formula  symmetry  system  functional  remark  result  measured
K$_{3}$NbO$_{4}$  I$\bar{4}$2m  -  HSE06 hybrid DFT  -  V/N 21.9 Å³ per atom  -
Sr$_{3}$Ga$_{4}$Sn$_{2}$  C2/m  -  r2SCAN meta-GGA  -  ħω_p (intraband, unscreened) 2.78 eV; minimum principal-axis bare plasma energy ħω_p,min 2.42 eV; energy of the lowest-lying plasmon 11.86 eV; solar absorptivity of the opaque material 55 %; visible transmittance T$_{vis}$ at a film thickness of 10 nm 21 %; hyperbolic window width 0.00 eV  -
NiRh$_{4}$Ga$_{3}$  R$\bar{3}$m  -  r2SCAN meta-GGA  -  absorption cross section per unit volume of a small sphere in water from 400 to 700 nm 14 μm²/μm³; absorption cross section per unit volume of a small sphere in water from 700 to 1350 nm 4.5 μm²/μm³  -
K2NaTlP2  Ibam  -  r2SCAN+rVV10  -  V$_{zz}$(K) -1.28 ×10²¹ V/m²; quadrupole asymmetry parameter for potassium 0.43; abs(C$_{Q}$) for K 1.86 MHz; maximum potassium nuclear quadrupole resonance (NQR) frequency 0.959 MHz; V$_{zz}$(Na) 0.66 ×10²¹ V/m²; quadrupole asymmetry parameter for sodium 0.32  -
FeSi-type cobalt monosilicide  -  -  MS2  -  C$_{33}$ 412 GPa; C$_{44}$ 125 GPa; C$_{66}$ 125 GPa  C44 115.9 GPa (single crystal, 300 K)
Sc2AuAl3  Pmm2  -  r2SCAN meta-GGA  -  heat of formation -0.63 eV atom⁻¹  -
BiIn$_{4}$Te$_{3}$  I4/mmm  -  r2SCAN+rVV10  -  absorptive part of the interband relative permittivity at 0.5 eV 21; absorptive part of the interband relative permittivity at 0.75 eV 13; absorptive part of the interband relative permittivity at 1 eV 8.3; absorptive part of the interband relative permittivity at 1.25 eV 9.2; absorptive part of the interband relative permittivity at 1.5 eV 13; absorptive part of the interband relative permittivity at 2 eV 20  -
Y3Au3Sb4  I-43d  Sb vacancy  r2SCAN with HSE06 band edges  further charges may be stable  transition level ε(+/0) measured from the VBM 0.63 eV; transition level ε(+/0) measured down from the CBM 0.34 eV; transition level ε(0/-) measured from the VBM 0.75 eV; transition level ε(0/-) measured down from the CBM 0.22 eV; transition level ε(-/2-) measured from the VBM 0.93 eV; transition level ε(-/2-) measured down from the CBM 0.04 eV  -
C$_{15}$H$_{11}$NO$_{4}$  P$\bar{1}$  -  r2SCAN+rVV10  -  C 2p electron count per atom (filled states) 2.7; occupied C 2p band centre relative to the VBM -5.25 eV; H 1s electron count per atom (filled states) 0.7; occupied H 1s band centre relative to the VBM -6.06 eV; O 2p electron count per atom (filled states) 4.6; occupied O 2p band centre relative to the VBM -4.36 eV  -
Sr$_{2}$RhCu$_{3}$Ga$_{4}$  P$\bar{4}$m2  -  r2SCAN meta-GGA  -  resistivity–mean free path product along the worst axis 27.3 ×10⁻¹⁶ Ω m²  -
SrCa$_{5}$O$_{6}$  C2/m  -1.5% biaxial strain in the (001) plane  r2SCAN meta-GGA  -  cell parameter a 5.865 Å; lattice parameter b 10.16 Å; c 5.986 Å; density ρ 3.783 g/cm3; average nearest-neighbor distance ⟨d$_{NN}$⟩ 2.363 Å; minimum distance from Sr to its nearest neighbors 2.477 Å  -
MgMnP$_{2}$O$_{7}$  C2  -  r2SCAN+U shifted to the HSE06 gap  -  long-wavelength limit of the optical refractive index n$_{∞}$ 1.66; ε$_{inf}$ 2.74; 589 nm refractive index 1.67; Δn (long-wavelength limit) 0.018; double refraction for 589 nm light 0.018; Abbe coefficient 75  -
AsP$_{5}$  Cm  -  r2SCAN+rVV10  -  single-crystal elastic constant C46 4.8 GPa  -
RbK2AcF6  C2/m  -  r2SCAN meta-GGA  -  hole effective mass along a* 8.6 m0; hole effective mass along the c axis 49 m0  -
In2GaAlTe4  C2  -  r2SCAN+rVV10 and r2SCAN  -  dimensionless Fröhlich coupling strength for electrons 0.584; electron polaron binding energy 8.2 meV; polaron effective mass m*$_{p}$ (electron) 0.33 m0; mean energy of the longitudinal polar phonons 14 meV  -
Y$_{2}$RuPt$_{3}$Ge$_{4}$  P$\bar{4}$m2  -  r2SCAN meta-GGA  -  modulus of rigidity (G) 50.6 GPa; modulus of elasticity in tension 137 GPa; Poisson ratio (ν) 0.35; density ρ 10.6 g/cm3; bulk modulus 153 GPa; universal anisotropy index A^U 0.26  -
LiAlSn$_{2}$F$_{12}$  P$\bar{1}$  -  r2SCAN meta-GGA  -  compression modulus 28 GPa  -
Sc$_{x}$Y$_{1-x}$N (x = 0.892)  Fm$\bar{3}$m  randomly substituted solid solution  r2SCAN meta-GGA  -  energy of mixing 27.8 meV atom⁻¹; symmetric Margules parameter W 0.578 eV per shared site; density ρ 4.50 g/cm3; V/V$_{Vegard}$ − 1 0.3 %  -
CoNi$_{6}$Zn  P4/mmm  -  r2SCAN meta-GGA  -  mean Co Bader volume 10.3 Å³; mean Ni Bader volume 10.9 Å³; mean Zn Bader volume 10.5 Å³  -
La$_{2}$Ni$_{3}$AlSi$_{4}$  P$\bar{4}$m2  -  r2SCAN meta-GGA  -  electronic density of states at the Fermi level N(E$_{F}$) 0.39 per eV per atom  -
PbSe$_{2}$ (lead diselenide)  I4/mcm  -  HSE06 with spin–orbit coupling  -  Seebeck coefficient S of the undoped material at room temperature -43 μV/K; Seebeck coefficient S of the undoped material at 600 K -50 μV/K; Seebeck coefficient S of the undoped material at 900 K -46 μV/K  -
Co2PdPt  P4/mmm  -  MACE-MPA-0 (machine-learned potential)  -  maximum phonon frequency at Γ (simulation cell) 226.0 cm⁻¹  -
CoRuNiSi$_{6}$  P3m1  -  HSE12s  -  density of states N(E) averaged over approximately E$_{F}$ ± 0.2 eV 0.260 states/eV per atom  -
Sn4Se3S  Pm  (10-1) surface, ending in Sn over Se and S, from the bulk band edges  r2SCAN+rVV10  -  surface ionization potential (IP) 4.96 eV  -
Hf$_{3}$GeO$_{8}$  I$\bar{4}$2m  -  r2SCAN meta-GGA  -  Ge–O nearest-neighbor distance 1.77 Å; Hf–O nearest-neighbor distance 2.03 Å  -
CdSiAsP  Cc  point defect $\mathrm{V_{Si}}$  r2SCAN with HSE06 band edges  -  zero-phonon line for hole capture in charge state -2 1.12 eV; Franck-Condon shift d$_{FC}$ for capture of a hole by a center of charge -2 0.37 eV; mean phonon energy of the q → q + 1 hole-capture transition with q = -2 19 meV; lower limit of the Huang-Rhys parameter for hole capture at q = -2 19.5; classical barrier ΔE$_{b}$ for non-radiative hole capture in the -2 charge state 0.39 eV; luminescence band maximum for radiative capture of a hole by the defect with charge -2 0.76 eV  -
Pm-3m BaNbO3(111) on R-3c Ga2O3(0001)  -  -  r2SCAN+rVV10  this method failed a lab check: work of separation  ideal work of separation 2.32 J/m2  -
MoPd$_{2}$Au  R3m  -  r2SCAN meta-GGA  -  absorptive part of the interband relative permittivity at 0.5 eV 69; absorptive part of the interband relative permittivity at 0.75 eV 65; absorptive part of the interband relative permittivity at 1 eV 52; absorptive part of the interband relative permittivity at 1.25 eV 37; absorptive part of the interband relative permittivity at 1.5 eV 24; absorptive part of the interband relative permittivity at 2 eV 20  -
Ge$_{4}$STe$_{3}$  R$\bar{3}$m  -  DFT-LDA  -  compression modulus 61 GPa  -
Sr$_{2}$FeO$_{3}$Cl  P4/nmm  -  r2SCAN+U  -  Fe 3d electron count per atom (filled states) 5.7; occupied Fe 3d band centre relative to the VBM -5.25 eV; O 2p electron count per atom (filled states) 5.3; occupied O 2p band centre relative to the VBM -2.11 eV; Cl 3p electron count per atom (filled states) 5.7; occupied Cl 3p band centre relative to the VBM -3.01 eV  -
K$_{2}$Mo$_{2}$O$_{5}$(C$_{2}$O$_{4}$)$_{2}$·2H$_{2}$O  P2$_{1}$/c  -  r2SCAN+U+rVV10  -  E above hull 94 meV atom⁻¹; density ρ 2.77 g/cm3  -
Zr$_{6}$GeSb$_{2}$  P$\bar{6}$2m  P-62m order with 42% unlike pairs  DFT-LDA  doubtful: it includes the strain energy of another functional's geometry  heat of formation -0.67 eV atom⁻¹  -